First-principles data

compound & symmetry & case & theory & remark & result & measured \\
\hline
GaNi & #198 & - & PBEsol & - & compression modulus 166 GPa & - \\
CuZr$_{4}$C$_{2}$N & #166 & - & r²SCAN & - & ratio of absorption cross-section to particle volume for a small sphere suspended in water at wavelengths of 400 to 700 nm 17 μm²/μm³; ratio of absorption cross-section to particle volume for a small sphere suspended in water at wavelengths of 700 to 1350 nm 7.1 μm²/μm³ & - \\
BiTeF & #186 & - & HSE06+D3(BJ) & - & ΔE$_{f}$ -1.1 eV per atom & - \\
Be$_{2}$(BO$_{3}$)(OH)·H$_{2}$O & #1 & valence-band holes & r2SCAN+SOC & The holes are so heavy that they may hop rather than move in bands, which the calculation assumes & S at carrier concentration 1e+18 cm⁻³ and T = 600 K 834 uV/K; S at carrier concentration 1e+19 cm⁻³ and T = 600 K 636 uV/K; S at carrier concentration 1e+20 cm⁻³ and T = 600 K 438 uV/K; S at carrier concentration 1e+21 cm⁻³ and T = 600 K 241 uV/K & - \\
Y2MgAu3 & P-3m1 & - & r²SCAN & - & C$_{11}$ 121 GPa; C$_{12}$ 81.8 GPa; C$_{13}$ 66.7 GPa; C$_{33}$ 126 GPa; C$_{44}$ 19.2 GPa; C$_{14}$ -7.3 GPa & - \\
InAlN2 & Pmc21 & - & r²SCAN & - & C$_{44}$ 79.8 GPa; C$_{55}$ 76.7 GPa; C$_{66}$ 74.9 GPa & - \\
3R-molybdenum disulphide & - & - & PET-MAD-S 1.6+D3(BJ) (machine-learned potential) & - & lowest optical-branch frequency at the BZ center (negative for an imaginary mode) 261.8 cm⁻¹ & - \\
Zr$_{0.05}$Ti$_{0.95}$O$_{2}$ & #61 & statistically disordered mixed crystal & HSE06 & - & calculated band gap 3.9 eV & undoped Ti0.95Zr0.05O2 (alloy, rutile, P42/mnm): optical gap = 2.81 eV (ceramic, diffuse reflectance Tauc plot) \\
vanadium monohydride & #66 & - & PET-OMAD-S (machine-learned potential) & - & lowest optical-branch frequency at the BZ center (negative for an imaginary mode) -161.1 cm⁻¹ & - \\
ZnCuAgSiTe$_{4}$ & #82 & Al$_{Si}$ defect & r2SCAN+rVV10 with HSE06 band edges & - & (0/1−) acceptor level above the valence band 0.04 eV; (0/1−) acceptor level below the conduction band 0.94 eV & - \\
Na3Sr2WO6 & C2/m & - & HSE06 & - & calculated band gap 1.8 eV & - \\
AgAcCl$_{4}$ & #12 & - & r2SCAN+rVV10 shifted to the HSE06 gap & - & refractive index n at 29° from [100] (λ = 589 nm) 1.85; refractive index n$_{b}$ at 589 nm 1.88; principal index of refraction at λ = 589 nm with vibration direction 39° from c 1.89 & - \\
KSnAsS5 & Pbam & at 300 K & r2SCAN+rVV10 & - & median v$_{g}$ (heat carriers, lowest-κ direction) 1.5 km/s; median relaxation time τ of the heat carriers in the most thermally resistive direction 4.4 ps & - \\
Al$_{4}$ZnRh$_{5}$ & #123 & - & r²SCAN & - & Rh 4d contribution to N(E$_{F}$) in states per eV per Rh atom 0.21; Zn 3d contribution to N(E$_{F}$) in states per eV per Zn atom 0.010; Al 3p contribution to N(E$_{F}$) in states per eV per Al atom 0.088 & - \\
MgB$_{2}$GeO$_{6}$ & #148 & - & PBEsol & - & ΔE$_{f}$ -2.4 eV per atom & - \\
Ta5W4 & I4/mmm & - & r²SCAN & - & unscreened Drude plasma energy 5.96 eV; smallest principal Drude plasma energy ħω_p 5.40 eV; solar energy absorption of an opaque layer 37 %; fraction of daylight transmitted by a 10-nm-thick film 22 %; interband ε$_{2}$ averaged over 800–2500 nm 37 & - \\
Sr$_{2}$MgO$_{6}$H$_{6}$ & #14 & - & r2SCAN shifted to the HSE06 gap & - & long-wavelength refractive index 1.63; electronic dielectric constant 2.66; refractive index at 589 nm 1.65; zero-frequency electronic birefringence Δn(0) 0.007; Δn at 589 nm 0.007; reciprocal dispersive power 66 & - \\
Gd6GeTe3Se2 & C2/m & - & r²SCAN & not the ground state & density of states within about 0.4 eV of the Fermi energy 0.600 states/eV per atom; DOS spin polarization near E$_{F}$ -27.83 %; polycrystalline shear modulus in the Voigt-Reuss-Hill approximation 36.60 GPa; isotropic Young's modulus in the Voigt–Reuss–Hill (VRH) scheme 92.58 GPa; maximum atom-resolved spin moment 7.104 μB; ν$_{H}$ 0.265 & - \\
tetragonal AlInAs$_{2}$(100) [zincblende (110)]/cubic CuI(110) interface & - & - & r2SCAN+rVV10 with HSE06 band edges & not checked against measurements & VBO (AlInAs$_{2}$ − CuI) 0.25 eV; CBO (AlInAs$_{2}$ − CuI) -0.91 eV & - \\
potassium hexachlorotantalate(IV) & #139 & - & r2SCAN+rVV10 & - & volume 26 Å³/atom & K2TaCl6 (Fm-3m): volume = 27.72 Å³/atom (293 K, diffraction) \\
bixbyite scandia & #206 & interstitial W diffusion, 6+ charge state & r²SCAN & r2SCAN's barrier changed by -1.05 eV from the smaller supercell to the larger, so it may not be converged in the cell's size; In r2SCAN a form with the displaced host atom further from the guest, or the host further rearranged, lies up to 1.3 eV below the lowest compact form & three-dimensional migration energy 2.49 eV & - \\
Pt$_{8}$MgCa$_{3}$ & #160 & - & r²SCAN & - & 450 nm reflectance 55 %; 550 nm reflectance 55 %; 633 nm reflectance 60 %; 650 nm reflectance 60 % & - \\
Mo$_{6}$W & #12 & biaxial ε$_{∥}$ = +0.8%, (001) plane & SG4 & - & calculated band gap 0.0 eV & - \\
ZrLa$_{2}$Se$_{5}$ & #62 & - & r2SCAN+rVV10 & - & V$_{zz}$(La) 6.26 ×10²¹ V/m²; electric field gradient asymmetry η at the lanthanum nucleus 0.35; abs(C$_{Q}$) for La 31.2 MHz; position of the highest-frequency peak in the lanthanum NQR spectrum 6.59 MHz; V$_{zz}$(Zr) 5.58 ×10²¹ V/m²; electric field gradient asymmetry η at the zirconium nucleus 0.68 & - \\
CaAlSiO4F & C2/c & Ti on Al's site & r2SCAN with HSE06 band edges & - & (2−/3−) triple acceptor level above the valence band 7.19 eV; (2−/3−) triple acceptor level below the conduction band 0.08 eV & - \\
Ga$_{2}$SeS$_{2}$ & #44 & valence-band holes & HSE06+SOC & - & maximum PF/τ at 300 K with a Seebeck coefficient of at least 100 μV/K in magnitude 11 ×10¹⁰ W/(m K² s) & - \\
ordered Ta$_{0.5}$Nb$_{0.5}$Fe$_{2}$Pt & #123 & superlattice period 1 + 1 & LDA & doubtful: it includes the strain energy of another functional's geometry & ΔE$_{f}$ -0.3 eV per atom & - \\
AlNb$_{4}$C$_{2}$S & #187 & - & r²SCAN & - & ħω_p 4.50 eV; RMS Fermi velocity 6.27 ×10⁵ m/s; product of resistivity and mean free path 15.8 ×10⁻¹⁶ Ω m²; smallest principal plasma frequency 1.76 eV; max. plasma freq. 5.37 eV; best-axis ρλ 11.2 ×10⁻¹⁶ Ω m² & - \\
Ag$_{2}$CuMg$_{3}$ & #123 & - & r²SCAN & - & ε$_{1}$ at 633 nm -14; absorptive part ε$_{2}$ of the complex permittivity for 633 nm light 23 & - \\
Cd2(SeO4)(OH)2 & C2/c & - & r²SCAN & - & average Bader charge of Cd 1.40 e; average Bader charge of H 0.61 e; average Bader charge of Se 2.97 e; average Bader charge of O -1.16 e & - \\
La3BiTe2 & Immm & - & r2SCAN+rVV10 & - & C$_{11}$ 96.3 GPa; C$_{12}$ 13.5 GPa; C$_{13}$ 64.6 GPa; C$_{22}$ 148 GPa; C$_{23}$ 13.1 GPa; C$_{33}$ 94.9 GPa & - \\
ordered Ba$_{0.5}$Ca$_{0.5}$Se & #194 & - & SCAN & - & ΔE$_{f}$ -2.3 eV per atom & - \\